At the GW (G₀W₀@PBEsol) level, GeSnO₄ [Cmmm] (in the unit cell of GeTiO₄) shows a calculated minimum direct energy gap of 3.610 eV.
According to r2SCAN meta-GGA, VC2 [P6/mmm] (on the lattice of VB2) (remark: doubtful) has a frequency of the lowest Γ-point optical mode (negative values denote imaginary frequencies) of -540.6 cm⁻¹.
As measured, Ca(OH)2 (P-3m1) has a cohesive energy of 2097.9 kJ/mol (298 K, enthalpy of atomisation at 298.15 K). As measured, Ca(OH)2 (portlandite, P-3m1) has a density of 2.23 g/cm³ (given as specific gravity). At the DFT (PBE) level, CaO·H₂O [Pnma] shows a D_calc of 2.62 g cm⁻³ and a cohesive energy of 4.28 eV per atom.
According to HSE06 hybrid DFT, lithium tetrafluoroaluminate [F4̄3m] has a calculated smallest direct band-gap energy E_g,dir of 9.26 eV.
At the r2SCAN meta-GGA level, Al₂Co₄TaTi [R3̄m] shows a D_calc of 8.53 g cm⁻³, a cohesive energy of 5.39 eV per atom and an electronic DOS g(E_F) of 0.357 per eV per atom.
According to DFT (PBE), B2 AuLu (+3% (001) biaxial strain) (remark: doubtful) has a strain energy E_s of 20.41 meV atom⁻¹.
According to a Pourbaix diagram (r2SCAN, with tabulated energies of ions and oxides), Fe₂VB₂ [Pmmn] (pH: 7) has an energy above the Pourbaix hull at pH = 7 and E = 1.23 V of 5.27 eV per atom, a fraction of atoms, not counting oxygen and hydrogen, that pass into solution or the gas phase at pH 7 and a potential of 1.23 V of 60 % and a volume ratio of oxygen-containing solid products to the parent phase at pH 7 and 1.23 V of 1.1.
At the r2SCAN meta-GGA level, LaMoN3 [R3c] shows a volume of 13 Å^3/atom.
According to DFT (PBE), In₂ZnBr₄ [P2₁] has a D_calc of 3.82 g cm⁻³, an E_compound − E_competing phases of -9 meV atom⁻¹ and a cohesive energy of 2.40 eV per atom.
According to r2SCAN meta-GGA, A-type cerium(III) oxide has a largest local moment of 0.90 Bohr magnetons and a magnetization of 0.00 T.
According to r2SCAN meta-GGA, matlockite-type barium fluorobromide [P4/nmm] has a ΔH_f of -3.4 eV per atom.
At the DFT (PBE) level, InYBaTe₃ [C2/m] shows a D_calc of 5.40 g cm⁻³, an E_compound − E_competing phases of 38 meV atom⁻¹ and a cohesive energy of 3.85 eV per atom.